Formula & Symmetry & Case & observed & Functional & Atomic volume [A^3/atom] \\
\hline
RuCo$_{7}$ & P$\bar{6}$m2 & - & - & r²SCAN & 11.2 \\
La$_{2}$Co$_{17}$ & R$\bar{3}$m & - & - & r²SCAN & 13.2 \\
Zr3NbZn2 & P4/mmm & - & - & MACE-MPA-0 (machine-learned potential) & 19.5 \\
CdZn$_{3}$O$_{4}$ & P$\bar{4}$m2 & -0.75% equibiaxial strain in (001) & - & CHGNet 0.3.0 (machine-learned potential) & 13.4 \\
Ag$_{2}$GeS$_{3}$ & Cmc2$_{1}$ & - & volume 22.06 Å³/atom (diffraction) & HSE06+D3 & 21.5 \\
hexagonal In$_2$Au$_3$Tb & P6$_3$/mmc, no. 194 & - & - & PBEsol & 20.6 \\
YCu$_{4}$P$_{2}$ & P4$_{2}$/mnm & - & - & r²SCAN & 14.0 \\
Sc$_{4}$Ti$_{2}$Si$_{3}$C$_{3}$ & C2/c & - & - & r²SCAN & 15.1 \\
Y$_{3}$FeIn & Pm$\bar{3}$m & - & - & PBEsol & 25.9 \\
BaSrRu$_{2}$Ge$_{2}$ & P4mm & - & - & r²SCAN & 25.1 \\
CaCu2GeS4 & I222 & - & - & PBEsol & 20.0 \\
Hf$_{0.5}$V$_{0.5}$N & Fm$\bar{3}$m & substitutionally disordered alloy & - & r²SCAN & 10.6 \\